Calculated properties

crystal, symmetry, system, functional, remark, result, experiment
BAsO3, R3, -, r2SCAN meta-GGA, -, ρ 2.29 g cm⁻³; cohesive energy Ec 5.35 eV/atom, -
Al2Th2C3, C2/m, -, r2SCAN meta-GGA, -, ΔE vs. competing phases 9 meV atom⁻¹; DOS at the Fermi level 0.16 per eV per atom, -
BaPbBi2, P4/mmm, -, r²SCAN+rVV10, -, ρ 9.50 g cm⁻³; ΔE vs. competing phases 61 meV atom⁻¹; cohesive energy Ec 3.16 eV/atom; DOS at the Fermi level 0.64 per eV per atom, -
rubidium dichloroiodide, R-3m, carriers: both, HSE06 with spin-orbit coupling where it matters, -, CBM effective mass 1.02 m0, -
KRbO, P-62m, -, r²SCAN+rVV10, -, mean atomic volume 20.6 A^3/atom, -
LuLi2, Fd-3m, -, SevenNet-l3i5 (machine-learned potential), -, min. optical phonon freq. at Γ (imag. as negative) 80.17 cm-1, -
CsCl-type RuSi, Pm-3m, "+1.5% uniaxial strain along [110], other dimensions held", DFT (PBEsol), without LO-TO splitting, maximum zone-center phonon frequency (no LO-TO splitting) 241 cm-1, -
Pt, Fm-3m, +1.5% uniaxial strain along [110], DFT (PBEsol), -, ρ(300 K) 8.3 uOhm cm, unstrained Pt (Fm-3m): resistivity 10.7 μΩ cm (293 K)
Hg3Te2I2, I213, -, r²SCAN+rVV10, -, mean atomic volume 35.6 A^3/atom, Hg3Te2I2 (C2/c): volume 34.77 Å³/atom (diffraction)
NF6H, I-4m2, -, r²SCAN+D3, -, magnetic moment per atom 0.00 Bohr magnetons per atom, -
rutile SnO2, P42/mnm, at 3 GPa, DFT-LDA, -, CBM effective mass 0.20 m0, SnO2 (P42/mnm) at ambient pressure: electron mass 0.3 m_e (density-of-states)
rubidium tetrafluoroaluminate, I41/a, -, DFT (PBE), -, ρ 2.81 g cm⁻³; cohesive energy Ec 4.80 eV/atom, -
V2BeO6, C222, -, DFT (PBE), -, εs 15.5, -
Ni3Sr2Sb2O12, P312, -, r2SCAN meta-GGA, -, ρ 5.07 g cm⁻³; cohesive energy Ec 4.71 eV/atom, -
Ni2Co, Pnma, -, r2SCAN meta-GGA, -, maximum local magnetic moment 2.01 μ_B; saturation magnetization 1.22 T; absolute spin polarisation at the Fermi level 59 %; energy of the lowest non-ferromagnetic order relative to the ferromagnetic state 95 meV per magnetic atom, -
K2SiAs2, Ibam, -, DFT (PBE), -, ρ 2.79 g cm⁻³; ΔE vs. competing phases -94 meV atom⁻¹; cohesive energy Ec 2.91 eV/atom, -
Hg3Zr2Ge2Te2, I4/mmm, -, r2SCAN meta-GGA, -, shear modulus 26 GPa; Young's modulus (Y) 64 GPa, -
CsCl-type RuTi, -, +1% biaxial strain in the (110) plane, DFT (PBEsol), -, "density of electronic states g(E) within roughly 0.2 eV on either side of the Fermi level 0.253 states/eV per atom; average Fermi velocity 7.245 10⁵ m/s; polarization-averaged intraband plasma energy 4.880 eV; product of resistivity and electron mean free path, averaged over directions 14.89 10⁻¹⁶ Ω m²; E_strained − E_unstrained 3.326 meV atom⁻¹; mean biaxial stress (tension positive) 3.801 GPa", -
barium hydride fluoride, Pnma, -, r2SCAN meta-GGA, -, ρ 4.64 g cm⁻³; ΔE vs. competing phases 1 meV atom⁻¹; cohesive energy Ec 4.15 eV/atom, -
tetragonal PbTiO3, P4mm, -0.8% biaxial strain in the (001) plane, HSE06 hybrid DFT, -, calculated minimum direct band gap 3.973 eV, -
ScHgAgI6, P312, -, r²SCAN+rVV10, -, CBM effective mass 0.25 m0, -
Hg3Mg2Te5, Imm2, -, DFT (PBEsol), -, direction-averaged hole mass mh (harmonic mean) 0.096 m0, -
gallium(II) telluride, R3m, "2D sheet, 2 layers", PET-MAD-S 1.6+D3(BJ) (machine-learned potential), -, cleaving energy 0.27 J m⁻², -
CaMg2Cd2, P4/mbm, -, r2SCAN meta-GGA, -, magnetic moment per atom 0.00 Bohr magnetons per atom, -
zirconium diantimonide, P4/nmm, "wavelength: 633, thickness: 10", "PBEsol, from the optical spectrum", -, "ωp,intra 4.06 eV", -
calcium tin oxide, Pnma, -, r2SCAN meta-GGA, -, calculated smallest direct gap 3.37 eV, -
RuZr2Si, P63/mmc, -, r2SCAN meta-GGA, -, min. optical phonon freq. at Γ (imag. as negative) 65.57 cm-1, -
ZnRh3, Pm-3m, -, r2SCAN meta-GGA, -, formation energy from the elements -0.13 eV/atom, -
ScHg2NaO4, P2/m, -, r2SCAN meta-GGA, -, electron large-polaron effective mass 0.706 m0; Fröhlich electron–LO-phonon coupling constant α for the conduction band 1.60; Fröhlich polaron binding energy for electrons 95.7 meV; hole Fröhlich coupling constant α 2.66; hole Fröhlich polaron binding energy E_pol 162.5 meV, -
KOH, Cmc21, -, GW (G0W0 from r²SCAN), -, calculated energy band gap 7.27 eV, -
Hf2CN, P4/mmm, -, PET-OMAD-S (machine-learned potential), -, Voigt–Reuss–Hill shear modulus 171.0 GPa; aggregate Young's modulus Y (VRH) 416.6 GPa; ω_max(Γ) of the simulation cell 587.8 cm-1; excess enthalpy over a mechanical mixture of Fm-3m HfC and Fm-3m HfN -77.86 meV atom⁻¹; Poisson's ratio from the Hill-averaged bulk and shear moduli 0.218; longitudinal wave velocity of the polycrystalline aggregate 5.931 km s⁻¹, -
"SnS, doped with 10^20.5 cm⁻³ Na and 10^20.4 cm⁻³ Sb, grown at 700 °C with anion share 0.8", -, -, r²SCAN, -, log₁₀ of the free-hole density nh in cm⁻³ 20.37; acceptor level measured from the valence-band edge 0.00141 eV; solid solubility as log10(atoms/cm³) 20.89; supersaturation (μ − μ_sat) -0.00267 eV, -